Calculated properties

According to r²SCAN+U, BaNd2NiO5 [Immm, #71] has an incompressibility of 132 GPa.

At the r²SCAN+rVV10 level, SrRhSb [Pnma, #62] shows an incompressibility of 84 GPa.

At the PET-OMAD-S (machine-learned potential) level, Cd2Hg2ZnSe5 [I-4m2, #119] shows an incompressibility of 53 GPa.

According to PET-OMat-S+D3(BJ) (machine-learned potential), Cu2HgGeS2Se2 [C2, #5] has an incompressibility of 68 GPa.

According to r²SCAN, FeSn3 [Cmce, #64] has an incompressibility of 58 GPa.

According to MACE-MPA-0 (machine-learned potential), YFeO3 [Imma, #74] has an incompressibility of 159 GPa.

According to r²SCAN, La3Pt2 [R-3, #148] has an incompressibility of 64 GPa.

According to r²SCAN, Be2Ge2As3P [C2, #5] has an incompressibility of 80 GPa.

According to GGA-PBEsol, hR24-WB3 has an incompressibility of 301 GPa.

According to r²SCAN+rVV10, HgP2 [R3m] has an incompressibility of 34 GPa.

At the r²SCAN+U level, BiCoO(AsO4) [P-1, #2] shows an incompressibility of 69 GPa.

According to PET-OMat-S (machine-learned potential), Co2PdNi3As3 [Amm2, #38] has an incompressibility of 164 GPa.

According to r²SCAN, Sr2ZrO4 [Pbam] has an incompressibility of 120 GPa.

According to r²SCAN, Mg8Pd2Zn [C2/m, #12] has an incompressibility of 54 GPa.

According to r²SCAN, ZrMn2 [P63/mmc, #194] has an incompressibility of 85 GPa. In the lab, it shows a bulk modulus of 150 GPa (powder, high-pressure X-ray diffraction).

At the r²SCAN+rVV10 level, La4Bi2O [I4/mmm, #139] shows an incompressibility of 66 GPa.